Simulation summary

| Compound | Symmetry | System | Theory | Remark | Result | expt. |
|---|---|---|---|---|---|---|
| intermetallic NbNi14Zn | P4/mmm | - | r²SCAN | - | energy above the hull (EAH) 53 meV per atom; cohesive energy per atom 4.63 eV/atom; density of states at the Fermi level 0.99 per eV per atom; bare Sommerfeld coefficient 37.4 mJ/(mol K²); mass density 9.21 g/cc | - |
| strontium titanium niobium oxide (Sr2TiNbO6) | C2/m | - | PBEsol+DMFT | - | γ 8.03 mJ/(mol K²) | - |
| Rh5CuZn2B2 | P4/mbm | - | r²SCAN | - | energy above the hull (EAH) 36 meV per atom; cohesive energy per atom 4.99 eV/atom; density of states at the Fermi level 0.38 per eV per atom; bare Sommerfeld coefficient 8.9 mJ/(mol K²); mass density 9.98 g/cc | - |
| Mg2Ga2Al3 | Cmmm | - | r²SCAN | - | energy above the hull (EAH) 73 meV per atom; cohesive energy per atom 2.87 eV/atom; density of states at the Fermi level 0.34 per eV per atom; bare Sommerfeld coefficient 5.60 mJ/(mol K²); mass density 3.63 g/cc | - |
| intermetallic Ta14Al | P42/mnm | - | r²SCAN | - | energy above the hull (EAH) 31 meV per atom; cohesive energy per atom 7.70 eV/atom; density of states at the Fermi level 0.70 per eV per atom; bare Sommerfeld coefficient 24.8 mJ/(mol K²); mass density 15.59 g/cc; E_form (SOC) -0.044 eV/atom | - |
| Fe2BC | Amm2 | - | PBEsol+DMFT | - | γ 45.80 mJ/(mol K²) | - |
| intermetallic La2RhSn8 | P4/mmm | - | r²SCAN | - | energy above the hull (EAH) 41 meV per atom; cohesive energy per atom 4.07 eV/atom; density of states at the Fermi level 0.32 per eV per atom; bare Sommerfeld coefficient 8.4 mJ/(mol K²); mass density 7.78 g/cc; E_form (SOC) -0.492 eV/atom | - |
| intermetallic PdPtZnAl | F-43m | - | r²SCAN | - | energy above the hull (EAH) 43 meV per atom; cohesive energy per atom 4.52 eV/atom; density of states at the Fermi level 0.35 per eV per atom; bare Sommerfeld coefficient 3.36 mJ/(mol K²); mass density 11.57 g/cc; E_form (SOC) -0.791 eV/atom | - |
| ordered Ga0.5Al0.5As0.5Sb0.5 | P3m1 | - | PET-OMAD-S (machine-learned potential) | - | 298.15 K entropy 68.00 J/(mol K) | - |
| intermetallic Mn2Cu | P-1 | - | r²SCAN | - | energy above the hull (EAH) 55 meV per atom; cohesive energy per atom 3.51 eV/atom; density of states at the Fermi level 0.36 per eV per atom; bare Sommerfeld coefficient 2.55 mJ/(mol K²); mass density 7.19 g/cc | - |
| cesium cadmium fluoride (Cs3Cd4F12) | Im-3m | - | r²SCAN | - | energy above the hull (EAH) 27 meV per atom; cohesive energy per atom 3.41 eV/atom; density of states at the Fermi level 0.33 per eV per atom; bare Sommerfeld coefficient 14.6 mJ/(mol K²); mass density 5.18 g/cc | - |
| intermetallic TaCo2Cu | P4/mmm | - | r²SCAN | - | energy above the hull (EAH) 92 meV per atom; cohesive energy per atom 5.34 eV/atom; density of states at the Fermi level 0.12 per eV per atom; bare Sommerfeld coefficient 1.12 mJ/(mol K²); mass density 12.43 g/cc; E_form (SOC) -0.018 eV/atom | - |
| cubic Laves phase ZrNi2 | - | - | PBEsol+DMFT | - | γ 8.628 mJ/(mol K²) | - |
| intermetallic YSc4Mg2 | Cmmm | - | r²SCAN | - | energy above the hull (EAH) 102 meV per atom; cohesive energy per atom 3.32 eV/atom; density of states at the Fermi level 0.84 per eV per atom; bare Sommerfeld coefficient 13.93 mJ/(mol K²); mass density 2.93 g/cc | - |
| C7H7ClCoN2O4 | C2/c | - | r2SCAN+rVV10 | - | isochoric heat capacity C_V at T = 50 K 51 J/(mol K); isochoric heat capacity C_V at T = 100 K 110 J/(mol K); isochoric heat capacity C_V at T = 200 K 178 J/(mol K); isochoric heat capacity C_V at T = 298 K 235 J/(mol K); isochoric heat capacity C_V at T = 600 K 363 J/(mol K); isochoric heat capacity C_V at T = 1000 K 444 J/(mol K) | - |
| erbium chromium germanide (ErCr6Ge6) | Amm2 | - | r²SCAN | - | energy above the hull (EAH) 6 meV per atom; density of states at the Fermi level 0.31 per eV per atom; bare Sommerfeld coefficient 9.5 mJ/(mol K²); mass density 7.47 g/cc; non-4f contribution to the total magnetic moment 0.00 μB per formula unit | - |
| MoP | P-6m2 | - | PBEsol+DMFT | - | γ 2.012 mJ/(mol K²) | Sommerfeld coefficient = 2.38 mJ/(mol K²) (from the heat capacity, on a single crystal) |
| Ba2PdAs2 | C2/m | - | r2SCAN+rVV10 | - | energy above the hull (EAH) 32 meV per atom; cohesive energy per atom 4.14 eV/atom; density of states at the Fermi level 0.47 per eV per atom; bare Sommerfeld coefficient 5.55 mJ/(mol K²); mass density 6.17 g/cc | - |
| intermetallic WMn2Ga | P4/mmm | - | PBEsol+DMFT | - | γ 13.756 mJ/(mol K²) | - |
| Ti4Ta2Ge5 | Ibam | - | r²SCAN | - | energy above the hull (EAH) 46 meV per atom; cohesive energy per atom 5.49 eV/atom; density of states at the Fermi level 0.52 per eV per atom; bare Sommerfeld coefficient 13.5 mJ/(mol K²); mass density 8.51 g/cc; E_form (SOC) -0.582 eV/atom | - |
| manganese boride (MnB4) | Pnnm | uniaxially strained by +1.5% along [001] | PBEsol+DMFT | - | γ 10.490 mJ/(mol K²) | - |
| magnesium zirconium nitride (MgZrN2) | I41/amd | - | r2SCAN, harmonic | - | upper bound over lower bound of the lowest forbidden phonon frequency range (DFT-r2SCAN, 1 if there is none) 1; vibrational zero-point energy at the r²SCAN level 68.1 meV per atom; entropy of lattice vibrations at 298 K at the r2SCAN level 68.0 J/(mol K) | - |
| Pd12In3Sb | P4/mmm | - | r²SCAN | - | energy above the hull (EAH) 21 meV per atom; cohesive energy per atom 4.15 eV/atom; density of states at the Fermi level 0.60 per eV per atom; bare Sommerfeld coefficient 22.7 mJ/(mol K²); mass density 11.28 g/cc; E_form (SOC) -0.460 eV/atom | - |
| amorphous Si94Zr6 oxynitride with 93% N | - | - | r2SCAN+rVV10 | a learned potential made the glass | S_vib(300 K) 1.24 k_B per atom; zero-point vibrational energy 110 meV per atom | - |
| molybdenum aluminum boride (MoAlB4) | P6/mmm | uniaxially strained by -2.4% along [1-100] | PBEsol+DMFT | - | γ 5.652 mJ/(mol K²) | - |
| intermetallic Co2Ni | I4/mmm | (110) slab, film thickness 6.9 Å | PBEsol+DMFT | - | γ 71.49 mJ/(mol K²) | - |
| Sr12Zn2Co6O25 | C2/m | - | a learned potential, quasi-harmonic to first order, at constant pressure, on a structure that the potential relaxed and DFT didn't | - | constant-pressure heat capacity at 300 K from a machine-learning potential 954 J/(mol K) | - |
| intermetallic Ca6Pd5Zn | Immm | - | r²SCAN | - | energy above the hull (EAH) 73 meV per atom; cohesive energy per atom 3.46 eV/atom; density of states at the Fermi level 0.31 per eV per atom; bare Sommerfeld coefficient 8.6 mJ/(mol K²); mass density 5.28 g/cc | - |
| La2CuZn4Al3 | P-4m2 | - | r²SCAN | - | energy above the hull (EAH) 56 meV per atom; cohesive energy per atom 3.25 eV/atom; density of states at the Fermi level 0.46 per eV per atom; bare Sommerfeld coefficient 10.7 mJ/(mol K²); mass density 5.80 g/cc | - |
| TaNbB3 | Amm2 | 1 + 1 superlattice | PBEsol+DMFT | - | γ 3.190 mJ/(mol K²) | - |
| spinel ZnCo2O4 | - | - | first-order quasi-harmonic phonons in HSE06 (with r2SCAN's k-mesh correction) | - | HSE06 direction-averaged linear CTE at 300 K 4.7 ppm/°C; mean α_L (HSE06, 300–1000 K) 6.5 ppm/°C; thermodynamic Grüneisen parameter at 300 K calculated with the HSE06 hybrid functional 1.07; (∂P/∂T)_V at 300 K (HSE06) 3.21 MPa/K; HSE06 bulk modulus (Reuss average) at 300 K 224.3 GPa; HSE06 isobaric heat capacity at 300 K 119.0 J/(mol K) | - |
| uranium zirconium sulfide (U2ZrS5) | Pnma | - | r²SCAN | - | energy above the hull (EAH) 0.0 meV per atom; cohesive energy per atom 5.84 eV/atom; density of states at the Fermi level 0.09 per eV per atom; bare Sommerfeld coefficient 1.60 mJ/(mol K²); mass density 7.13 g/cc; E_form (SOC) -1.890 eV/atom | - |